Simulation summary

formula  space group  functional  remark  result  experiment
tetragonal silver tungsten sulfide (Ag2WS4)  P-42m  r2SCAN+rVV10  -  highest phonon frequency 447 cm-1; mean phonon frequency 199 cm-1; Debye temperature of the mean phonon frequency 381 K; widest phonon gap 127 cm-1; zero point energy 37.0 meV/atom; isochoric specific heat at 298 K 0.298 J/(g K)  -
Hf2ZrNi4Bi2Sb2  I-42m  r²SCAN  -  highest phonon frequency 247 cm-1; highest longitudinal phonon frequency at gamma 247 cm-1; mean phonon frequency 158 cm-1; Debye temperature of the mean phonon frequency 302 K; widest phonon gap 0 cm-1; zero point energy 29.3 meV/atom  -
rhombohedral SrB2S4  R-3  r²SCAN  -  highest phonon frequency 965 cm-1; highest longitudinal phonon frequency at gamma 964 cm-1; mean phonon frequency 346 cm-1; Debye temperature of the mean phonon frequency 663 K; widest phonon gap 339 cm-1; zero point energy 64.3 meV/atom  -
rhombohedral TlDyS2 (thallium dysprosium sulfide)  R-3m  r2SCAN+rVV10  -  highest phonon frequency 291 cm-1; highest longitudinal phonon frequency at gamma 291 cm-1; mean phonon frequency 146 cm-1; Debye temperature of the mean phonon frequency 281 K; widest phonon gap 36 cm-1; zero point energy 27.2 meV/atom  -
orthorhombic Sr2BiAlS5 (strontium bismuth aluminum sulfide)  Cmc2_1  r²SCAN  -  highest phonon frequency 500 cm-1; highest longitudinal phonon frequency at gamma 500 cm-1; mean phonon frequency 188 cm-1; Debye temperature of the mean phonon frequency 361 K; widest phonon gap 26 cm-1; zero point energy 35.0 meV/atom  -
Y4ZrN5  I4/m  r²SCAN  -  highest phonon frequency 570 cm-1; mean phonon frequency 309 cm-1; Debye temperature of the mean phonon frequency 592 K; widest phonon gap 0 cm-1; zero point energy 57.4 meV/atom; isochoric specific heat at 298 K 0.395 J/(g K)  -
Ag2SeS3  Cc  r²SCAN  -  highest phonon frequency 390 cm-1; highest longitudinal phonon frequency at gamma 390 cm-1; mean phonon frequency 160 cm-1; Debye temperature of the mean phonon frequency 308 K; widest phonon gap 41 cm-1; zero point energy 29.8 meV/atom  -
tetragonal Zn2PdO4 (zinc palladium oxide)  P4_122  r²SCAN  -  highest phonon frequency 656 cm-1; highest longitudinal phonon frequency at gamma 645 cm-1; mean phonon frequency 355 cm-1; Debye temperature of the mean phonon frequency 681 K; widest phonon gap 22 cm-1; zero point energy 66.1 meV/atom  -
rhombohedral Y3RuO6 (yttrium ruthenium oxide)  R-3  r²SCAN  -  highest phonon frequency 659 cm-1; mean phonon frequency 331 cm-1; Debye temperature of the mean phonon frequency 635 K; widest phonon gap 15 cm-1; zero point energy 61.5 meV/atom; isochoric specific heat at 298 K 0.427 J/(g K)  -
ZnInAlTe2Se2  P1  r2SCAN+rVV10  -  highest phonon frequency 367 cm-1; highest longitudinal phonon frequency at gamma 367 cm-1; mean phonon frequency 151 cm-1; Debye temperature of the mean phonon frequency 290 K; widest phonon gap 91 cm-1; zero point energy 28.1 meV/atom  -
orthorhombic Cu2CdSnTe2Se2  Fmm2  r2SCAN+rVV10  may be too low, without LO-TO splitting  highest phonon frequency 218 cm-1  -
monoclinic NaVF4 (sodium vanadium fluoride)  P2_1/c  r2SCAN+U  -  highest phonon frequency 653 cm-1; highest longitudinal phonon frequency at gamma 653 cm-1; mean phonon frequency 283 cm-1; Debye temperature of the mean phonon frequency 543 K; widest phonon gap 0 cm-1; zero point energy 52.6 meV/atom  -
rhombohedral boron monoselenide (BSe)  R-3m  r2SCAN+rVV10  -  highest phonon frequency 1042 cm-1; mean phonon frequency 409 cm-1; Debye temperature of the mean phonon frequency 784 K; widest phonon gap 299 cm-1; zero point energy 76.0 meV/atom; isochoric specific heat at 298 K 0.397 J/(g K)  -
triclinic C6H12Li2O12S2  P-1  r2SCAN+rVV10  -  highest phonon frequency 3703 cm-1; highest longitudinal phonon frequency at gamma 3703 cm-1; mean phonon frequency 975 cm-1; Debye temperature of the mean phonon frequency 1870 K; widest phonon gap 1364 cm-1; zero point energy 181.3 meV/atom  -
tetragonal Ga4SnSb2Te  I-42m  r2SCAN+rVV10  -  highest phonon frequency 244 cm-1; highest longitudinal phonon frequency at gamma 244 cm-1; mean phonon frequency 141 cm-1; Debye temperature of the mean phonon frequency 270 K; widest phonon gap 15 cm-1; zero point energy 26.2 meV/atom  -
stannite CuZn2InS4  I-42m  r²SCAN  -  highest phonon frequency 352 cm-1; highest longitudinal phonon frequency at gamma 352 cm-1; mean phonon frequency 202 cm-1; Debye temperature of the mean phonon frequency 388 K; widest phonon gap 79 cm-1; zero point energy 37.6 meV/atom  CuZn2InS4 (sphalerite, cation-disordered, F-43m): Debye temperature = 296 K (ceramic, calorimetric, heat capacity)